Simulation summary

With PBEsol+DMFT, we obtain for Al5Cu3Ru (I-4m2, #119) (uniaxial [100] strain of +2.4%) a Sommerfeld coefficient of 12.501 mJ/(mol K²).
Calculations on Ag2Au9In (P4/mmm, #123) with r2SCAN meta-GGA yield a hull distance of 7 meV atom⁻¹, a cohesive energy (E_coh) of 3.33 eV/atom, a DOS at EF of 0.28 per eV per atom, a bare electronic specific heat coefficient γ of 7.8 mJ/(mol K²), a ρ of 16.4 g cm⁻³ and a formation energy E_f calculated with spin–orbit coupling (SOC) of -0.079 eV/atom.
Calculations on Cu3Au (Pmmn) with r2SCAN meta-GGA yield a hull distance of 12 meV atom⁻¹, a cohesive energy (E_coh) of 3.81 eV/atom, a DOS at EF of 0.29 per eV per atom, a bare electronic specific heat coefficient γ of 2.72 mJ/(mol K²), a ρ of 12.35 g cm⁻³ and a formation energy E_f calculated with spin–orbit coupling (SOC) of -0.042 eV/atom. When Cu3Au (Pm-3m) is measured, the formation enthalpy is -29 kJ/mol (320 K). When Cu3Au (disordered fcc (A1), Fm-3m) is measured, the Sommerfeld coefficient is 2.72 mJ/(mol K²).
Calculations on Mn2P (I4/mcm, #140) with PBEsol+DMFT yield a Sommerfeld coefficient of 14.910 mJ/(mol K²). As measured, Mn2P (P-62m) has a Sommerfeld coefficient of 23.7 mJ/(mol K²) (by adiabatic calorimetry).